formula, symmetry, case, measured, method, remark, result
Ag6HgF12, R-3, -, -, HSE06, -, largest magnitude of the magnetisation integrated over one Ag-centred atomic sphere 0.43 μ_B; largest magnitude of the magnetisation integrated over one F-centred atomic sphere 0.15 μ_B
intermetallic AgAl₃, "P4/nmm, tetragonal", -, -, r2SCAN, -, electronic DOS in a window of about ±0.2 eV centered on the Fermi energy 0.333 states/eV per atom
Cs₂Pd₃(P₂O₇)₂, "Cmc2₁, orthorhombic", -, -, r2SCAN shifted to the HSE06 gap, -, index of refraction along a at a wavelength of 589 nm 1.78; n_b(589 nm) 1.72; refractive index along the c axis at 589 nm 1.73
intermetallic FeSn₄, "P4/mmm, tetragonal", -, -, r2SCAN, -, magnetic moment 0.0 μB per atom
rubidium calcium bromide Rb₄CaBr₆, "R3̄c, rhombohedral", -, -, r2SCAN+rVV10, -, single-crystal elastic constant C11 25.9 GPa; single-crystal elastic constant C12 10.8 GPa; single-crystal elastic constant C13 9.8 GPa; single-crystal elastic constant C33 32.4 GPa; single-crystal elastic constant C44 11.1 GPa; single-crystal elastic constant C14 0.2 GPa
scandium palladium antimonide Sc₆PdSb₂, "P6̄2m, hexagonal", -, -, r2SCAN, -, palladium site moment 0.12 μ_B; antimony site moment -0.03 μ_B
Fe₂Ni₁₀AsP, "I4/mmm, tetragonal", -, -, r2SCAN+SOC, -, electronic DOS in a window of about ±0.4 eV centered on the Fermi energy 0.487 states/eV per atom; highest spin magnetic moment among all atomic sites 3.336 μ_B; magnitude of the largest atomic orbital magnetic moment 0.046 μ_B
orthorhombic SrZrO₃ (010)/monoclinic Ga₂O₃ (100) interface, -, -, -, r2SCAN+rVV10 with HSE06 band edges, -, VBO (SrZrO₃ relative to Ga₂O₃) -0.06 eV; CBO (SrZrO₃ relative to Ga₂O₃) 1.08 eV
In3AlAs4, Pm, -, -, CHGNet 0.3.0 (machine-learned potential), without LO-TO splitting, highest Γ-point phonon frequency 238 cm-1
Na₂MnP₂O₇, "P1̄, triclinic", "Ag_Na (5-fold site), 1/8 substitution", -, HSE06, -, a-axis lattice constant 5.365 Å; b 6.648 Å; unit-cell parameter c 9.463 Å; average bond length at the dopant site (5 nearest neighbors) 2.519 Å; change in average atomic volume 0.447 %
intermetallic Y₁₂Ru₃In₂, "I4/mmm, tetragonal", -, -, r2SCAN, -, calculated electronic band gap 0.0 eV
Im-3m Nb(110) on P-3m1 MgI2(0001), -, -, -, r2SCAN+rVV10, -, closest atomic contact across the interface 3.09 Å; interfacial dipole 1.58 eV
HfTi4Mn, C2/m, -, -, N12, -, formation energy -0.1 eV/atom
Ba3Ag4Ge4, Immm, -, -, r2SCAN, -, worst-axis resistivity scaling figure of merit ρ_0 × λ 30.6 ×10⁻¹⁶ Ω m²
Ba3(AsO4)2, R-3m, Si on As's site, -, HSE06, -, (0/−1) defect level above the top of the valence band 1.42 eV; (0/−1) defect level below the bottom of the conduction band 4.86 eV
intermetallic TaCoRuPt, "Pmmm, orthorhombic", -, -, r2SCAN, -, EFG tensor eigenvalue V_zz for Ta -4.33 ×10²¹ V/m²; modulus of the tantalum nuclear quadrupole coupling e²Qq/h 332 MHz; Ta NQR frequency ν_NQR (highest line) 71.0 MHz; EFG tensor eigenvalue V_zz for Co 3.00 ×10²¹ V/m²; η of the EFG at Co 0.88
Sr₂CuO₂Cl₂, "I4/mmm, tetragonal", -, volume 17.63 Å³/atom (diffraction), r2SCAN+D3, -, volume 17 A^3/atom
neodymium osmium silicide NdOsSi₃, "I4mm, tetragonal", -, -, r2SCAN, -, frequency of the highest phonon mode 445 cm-1; phonon band center 216 cm-1; Θ_D from the first moment of the phonon DOS 415 K; largest gap in the phonon spectrum 49 cm-1; ZPE 40.3 meV/atom; isochoric specific heat capacity (298 K) 0.267 J g⁻¹ K⁻¹
TlWSbO₆, "Ima2, orthorhombic", (013) slab, -, r2SCAN+rVV10, -, E_surf 1.1 J m-2
LiZrIrSn, F-43m, -, -, r2SCAN, -, volume 17 A^3/atom
InSbSe₃, "Cmc2₁, orthorhombic", +1.5% [100] uniaxial strain, -, LDA, -, "E(ε) − E(0) 1.240 meV/atom; σ (uniaxial, tension positive) 1.029 GPa"
rubidium sodium palladium oxide RbNa₂PdO₂, "Pnnm, orthorhombic", -, -, r2SCAN, -, Rb 4p PDOS per atom integrated over occupied states 6.0; occupied Rb 4p band center relative to the valence band maximum -11.35 eV; Pd 4d PDOS per atom integrated over occupied states 8.9; occupied Pd 4d band center relative to the valence band maximum -2.32 eV; O 2p PDOS per atom integrated over occupied states 5.2; occupied O 2p band center relative to the valence band maximum -2.68 eV
barium gallium oxide Ba₃Ga₄O₉, "P1̄, triclinic", "(001) slab, Ga-terminated, with 3 O, Ba and BaGaO beneath", -, r2SCAN, -, E − E_VBM of occupied surface states 0.50 eV; direction-averaged surface stress (tensile positive) 0.5 N/m
iron oxide Fe₄O₅, "Cmcm, orthorhombic", -, -, r2SCAN+U, -, formation energy -1.5 eV/atom